DFT results

formula & symmetry & system & functional & remark & theoretical bandgap energy [eV] & experiment \\
\hline
Na6BaI8 & Fm-3m & - & HSE06 & - & 4.64 & - \\
Li$_{3}$Zn & I4/mmm, No. 139 & - & HSE12 & - & 0.00 & - \\
FeMo$_{4}$W$_{5}$ & P4/mmm, No. 123 & in the unit cell of Nb$_{5}$Mo$_{4}$Fe & MS-PBEl & - & 0.00 & - \\
GeSe & Cmc2$_{1}$, No. 36 & in the unit cell of SiSe & LDA & - & 0.00 & unstrained GeSe (orthorhombic, Pnma): band gap = 1.16 eV \\
Cu2PdZn4 & I4/mmm & on the lattice of Ir2PdZn4 & HSE06 & - & 0.00 & - \\
Tl3MnSn2Te6 & C2/m & - & HSE06 & - & 0.00 & - \\
rock-salt EuSe & Fm$\bar{3}$m, No. 225 & - & vdW-DF2 & - & 0.00 & optical gap = 1.8 eV (cubic, 4f-5d transition, optical spectroscopy) \\
C10H12ClNO3 & P21 & - & r2SCAN+rVV10 & - & 3.65 & - \\
Sr2InTaO6 & P21/c & - & HSE06 & - & 5.88 & band gap = 3.84 eV (powder, diffuse reflectance) \\
Mn$_{2}$BiKCl$_{8}$ & P$\bar{1}$, No. 2 & - & HSE06 & - & 4.05 & - \\
Al$_{2}$AsP & P$\bar{6}$m2, No. 187 & superlattice period 1 + 1 & PBEsol & - & 0.00 & - \\
PdPt$_{2}$Ni$_{2}$Ru & P4/mmm, No. 123 & (001)-plane biaxial strain: -1% & HSEsol & - & 0.00 & - \\
Na3TaF8 & C2/c & - & HSE06 & - & 7.25 & - \\
InB4As5 & Imm2 & - & HISS+SOC & - & 0.66 & - \\
FeCaO$_{3}$ & Pnma, No. 62 & - & r²SCAN & - & 0.00 & - \\
UNp5S6 & C2/m & - & HSE06 & - & 0.00 & - \\
Hg$_{7}$Se$_{5}$Te$_{2}$ & R3m, No. 160 & (0001)-plane biaxial strain: +0.75% & PBEsol & - & 0.00 & - \\
HoTbTl$_{2}$Se$_{4}$ & P2/m, No. 10 & - & HSE06 & 4f levels left out & 1.72 & - \\
WMoN4 & P21 & - & r²SCAN & - & 0.09 & - \\
In$_{2}$B$_{2}$PAs$_{3}$ & Cm, No. 8 & (010)-plane biaxial strain: -0.75% & HSE06 & - & 0.45 & - \\
AlGa$_{2}$Mg & P4/mmm, No. 123 & - & r²SCAN & - & 0.00 & - \\
Ga$_{2}$In$_{2}$BAs$_{5}$ & Cm, No. 8 & uniaxially strained by +2% along [100] & M05 & - & 1.42 & - \\
Al$_{2}$PtNi & I$\bar{4}$m2, No. 119 & - & HSEsol & - & 0.00 & - \\
V$_{2}$RbCs$_{3}$Br$_{9}$ & C2/m, No. 12 & - & HSE06 & - & 0.74 & - \\
Hf5Nb4C6 & P1 & - & r²SCAN & - & 0.00 & - \\
Ra2Pb3O8 & C2/m & - & HSE06 & - & 2.23 & - \\
C$_{8}$H$_{16}$HgMnN$_{12}$S$_{8}$ & I$\bar{4}$, No. 82 & - & r2SCAN+rVV10 & - & 2.65 & - \\
AlGa$_{2}$In$_{2}$As$_{5}$ & Imm2, No. 44 & in the unit cell of In$_{2}$Ga$_{2}$AlP$_{5}$ & HISS & - & 1.80 & - \\
Sr$_{2}$RaPo$_{3}$ & P$\bar{3}$m1, No. 164 & - & r2SCAN+rVV10 & - & 1.86 & - \\
CuRh$_{2}$Ta & P4/mmm, No. 123 & - & PBEsol & - & 0.00 & - \\
α-GeTe & - & - & HSEsol & - & 0.64 & band gap = 0.6 eV (distorted rock salt) \\
CeSbOSe$_{2}$ & P2$_{1}$/m, No. 11 & - & HSE06 & - & 0.00 & CeSbOSe2 (P4/nmm): band gap = 0.6 eV (powder, diffuse reflectance) \\